crystal	space group	expt.	functional	result
Cl6K3La	P21/c, #14	-	HSE06	calculated direct band gap 6.88 eV; calculated band gap with SOC 6.80 eV
Ba2BiFeS5	Pnma, #62	band gap 1.28 eV (orthorhombic Pnma, powder, UV-vis-NIR absorption)	HSE06	calculated direct band gap 2.37 eV
Cl8InTaTl2	P2/m, #10	-	HSE06	calculated direct band gap 1.35 eV; calculated band gap with SOC 1.32 eV; calculated smallest direct gap including spin–orbit coupling (SOC) 1.32 eV
AlGeHSr	P3m1, #156	-	HSE06	calculated direct band gap 1.78 eV
HgI6La2	P-31m, #162	-	HSE06	calculated direct band gap 2.77 eV; calculated band gap with SOC 2.41 eV; calculated smallest direct gap including spin–orbit coupling (SOC) 2.73 eV
Br6CuRbTe	C2, #5	-	HSE06	calculated direct band gap 2.38 eV; calculated band gap with SOC 2.04 eV; calculated smallest direct gap including spin–orbit coupling (SOC) 2.10 eV
MnBr2	P-3m1	MnBr2 (P-3m1): band gap 4.4 eV (film, 1 layer, 1.7 K, scanning tunnelling spectroscopy)	rev-vdW-DF2	calculated direct band gap 1.89 eV
lithium molybdenum selenide (LiMo3Se3)	P-3, #147	-	HSE06	calculated direct band gap 0.49 eV
KNaO4Ru	Pnna, #52	-	HSE06	calculated direct band gap 2.45 eV
AcCl6K2Rb	P21/c, #14	-	r2SCAN+rVV10	calculated direct band gap 5.83 eV; calculated band gap with SOC 5.78 eV
Ta3SI7	P3m1	-	HSE06	calculated direct band gap 1.25 eV; calculated band gap with SOC 1.21 eV; calculated smallest direct gap including spin–orbit coupling (SOC) 1.21 eV
O8TcZn6	Fm-3m, #225	-	HSE06	calculated direct band gap 2.45 eV
LiNSr2Te	P4/mmm, #123	-	HSE06	calculated direct band gap 0.96 eV; calculated band gap with SOC 0.92 eV; calculated smallest direct gap including spin–orbit coupling (SOC) 0.92 eV
MoO6V3	R3, #146	-	r2SCAN+U	calculated direct band gap 0.84 eV
Gd4N2Se3	C2/m, #12	-	HSE06	calculated direct band gap 2.24 eV
C10H11NO2	P-1	-	HSE06	calculated direct band gap 3.46 eV; calculated band gap with SOC 3.46 eV